{"compound": "NaPrP2S6", "space_group": "P21/c", "method": "r2SCAN meta-GGA", "remark": "4f levels left out", "bandgap pressure coefficient αP [meV/GPa]": -14.9, "theoretical V(dE_g/dV) [eV]": 0.42, "theoretical hydrostatic deformation potential of the lowest direct gap (dE/d ln V) [eV]": 0.46, "bulk modulus under hydrostatic loading [GPa]": 28.2}
{"compound": "SrIr3Cu2", "space_group": "P6/mmm", "method": "r2SCAN meta-GGA", "iridium 5d occupation number per atom": 8.1, "centroid of the occupied Ir 5d PDOS (EF = 0) [eV]": -2.70, "copper 3d occupation number per atom": 9.7, "centroid of the occupied Cu 3d PDOS (EF = 0) [eV]": -3.03}
{"compound": "As2P", "space_group": "C2/m", "system": "at 600 K", "method": "r2SCAN+rVV10", "κph ∥ a [W/mK]": 1.4, "κL along b [W/mK]": 12, "κph ∥ c [W/mK]": 1.7}
{"compound": "Zr2RhAu3", "space_group": "P4mm", "system": "(110) surface", "method": "r2SCAN meta-GGA", "surface energy [J m⁻²]": 1.4}
{"compound": "SrF2", "space_group": "P-62m", "method": "r2SCAN meta-GGA", "distance to the convex hull [meV/atom]": 33, "cohesive energy per atom [eV per atom]": 5.39, "density ρ [g cm⁻³]": 4.78, "experiment": "SrF2 (CaF2 type, Fm-3m): density = 4.18 g/cm³; SrF2 (Fm-3m): cohesive energy = 368.3 kcal/mol, or 5.324 eV per atom"}
{"compound": "BPS4", "space_group": "I222", "method": "r2SCAN+rVV10", "theoretical band gap [eV]": 2.2, "experiment": "BPS4 (alloy, Ibam): band gap = 3.3 eV (UV-vis-NIR spectroscopy)"}
{"compound": "CsHoCdTe3", "space_group": "Cmcm", "method": "r2SCAN+rVV10", "heat capacity per unit mass at constant volume and 298 K [kJ/(kg K)]": 0.185}
{"compound": "Pd6ZnSb", "space_group": "P4/mmm", "system": "121Sb Mössbauer spectrum", "method": "r2SCAN meta-GGA", "δIS (Sb, rel. to InSb) [mm/s]": 0.19, "quadrupole coupling eQV_zz at the Sb site [mm/s]": -0.62, "Sb-site Vzz [×10²¹ V/m²]": 1.42, "Sb quadrupolar asymmetry parameter ηQ": 0.00}
{"compound": "VMo6", "space_group": "R-3m", "system": "(0001) surface, 18.8 Å film", "method": "SCAN+rVV10", "theoretical band gap [eV]": 0.0}
{"compound": "VO2(M1)", "space_group": "P21/c", "method": "r2SCAN+U", "CBM effective mass [m0]": 1.20}
{"compound": "Y2Sc2GeBiTe2", "space_group": "P2/m", "method": "DFT-LDA", "N(E) within ~0.4 eV of EF [states/eV per atom]": 0.379}
{"compound": "FeCo6", "space_group": "R-3m", "method": "r2SCAN meta-GGA", "Fe-3d N(EF) per eV per Fe atom": 0.46, "Co-3d N(EF) per eV per Co atom": 0.86}
{"compound": "hexagonal Pr(0001) deposited on orthorhombic Si2N2O(010)", "method": "r2SCAN+rVV10", "remark": "this method failed a lab check: work of separation", "work of separation per unit area [J m⁻²]": 2.71}
{"compound": "Ni12Sn3As", "space_group": "P4/mmm", "method": "r2SCAN meta-GGA", "shortest Ni–As distance [angstrom]": 2.49, "nearest-neighbour spacing d(Ni–Ni) [angstrom]": 2.49, "shortest Ni–Sn distance [angstrom]": 2.59}
{"compound": "Ba2SnAs2", "space_group": "P21/c", "method": "HSE06 hybrid DFT", "theoretical Eg^dir [eV]": 0.85, "theoretical Eg (with SOC) [eV]": 0.81, "theoretical spin-orbit-corrected direct band-gap energy [eV]": 0.84}
{"compound": "YNbN2", "space_group": "P-6m2", "method": "DFT (PBEsol)", "N(E) within ~0.4 eV of EF [states/eV per atom]": 0.302, "total-energy difference E − E(ordered P63/mmc) [meV/atom]": 163.6}
{"compound": "h-WO3", "space_group": "P6/mmm", "method": "HSE06 hybrid DFT", "theoretical lowest direct band-gap energy E_dir [eV]": 2.506, "experiment": "WO3 (P21/c): smallest direct gap = 3.5 eV (direct optical gap, photoelectrochemical)"}
{"compound": "LaRuGeF", "space_group": "P4/nmm", "method": "r2SCAN meta-GGA", "F-site Vzz [×10²¹ V/m²]": -0.16, "F quadrupolar asymmetry parameter ηQ": 0.00}
{"compound": "ScMgIr2", "space_group": "Fm-3m", "method": "r2SCAN meta-GGA", "shortest Mg–Ir distance [angstrom]": 2.73, "shortest Sc–Ir distance [angstrom]": 2.73}
{"compound": "Pb2SnSTe2", "space_group": "P3m1", "method": "PET-OMat-S (machine-learned potential)", "remark": "without LO-TO splitting", "ω_max(Γ) [cm^-1]": 168}
{"compound": "RbKCuBr4", "space_group": "P21/m", "method": "r2SCAN+U+rVV10", "mean-field ordering temperature [K]": 205, "Curie–Weiss θ [K]": -202, "spin-wave bandwidth [meV]": 107, "fastest spin-wave speed [km s⁻¹]": 110}
{"compound": "Hf3TaMn4", "space_group": "P4/mmm", "method": "r2SCAN meta-GGA", "formation energy [eV per atom]": 0.0}
{"compound": "Tl4CdI6", "space_group": "P4/mnc", "method": "rVV10", "formation energy [eV per atom]": -0.6}
{"compound": "Nb2RhPd", "space_group": "P4/mmm", "method": "r2SCAN meta-GGA", "mean Bader atomic volume of niobium [Å^3]": 14.0, "mean Bader atomic volume of rhodium [Å^3]": 17.9, "mean Bader atomic volume of palladium [Å^3]": 17.4}